| Element | Atomic electron affinity (eV) |
|---|---|
| iridium | 1.56 |
| platinum | 2.13 |
| gold | 2.31 |
| mercury | unbound |
| thallium | 0.32 |
| lead | 0.36 |